Simulation summary

According to r2SCAN meta-GGA, La3RhIrPtSn3 (P-6, No. 174) has an average volume per atom of 23.3 Å^3/atom.
At the r2SCAN meta-GGA level, TmCu4Ag (F-43m) shows an average volume per atom of 14.5 Å^3/atom.
According to DFT (PBEsol), BaPdSiGe2 (I4mm, No. 107) has an average volume per atom of 20.4 Å^3/atom.
According to r2SCAN meta-GGA, Mg2Rh4SnGe (P4/mmm) has an average volume per atom of 14.7 Å^3/atom.
At the DFT (PBEsol) level, K2TaNbO6 (Cm, No. 8) (+2% axial strain in the [001] direction) shows an average volume per atom of 12.8 Å^3/atom.
According to DFT-LDA, cubic GaN has an average volume per atom of 11.5 Å^3/atom. Experimentally, GaN (P63mc) has a volume of 11.52 Å³/atom (diffraction).
At the SevenNet-0 (machine-learned potential) level, Cu2P2O7 (P21/c, No. 14) shows an average volume per atom of 11.3 Å^3/atom. When Cu2P2O7 (C2/m) is measured, the volume is 10.91 Å³/atom (diffraction).
At the r2SCAN meta-GGA level, CsPt(SO4)2 (P-1) shows an average volume per atom of 16.0 Å^3/atom.
At the HSE06 hybrid DFT level, chalcopyrite MgGeAs2 shows an average volume per atom of 24.6 Å^3/atom.
At the r2SCAN meta-GGA level, Eu2MgTcO6 (C2/m, No. 12) shows an average volume per atom of 11.9 Å^3/atom.
According to HSE06+D3(BJ), PdNO2Cl6 (Cmmm, No. 65) (under 1.5 GPa) has an average volume per atom of 20.1 Å^3/atom.
According to DFT-LDA, Al3GaPAs3 (R3m, No. 160) has an average volume per atom of 21.7 Å^3/atom.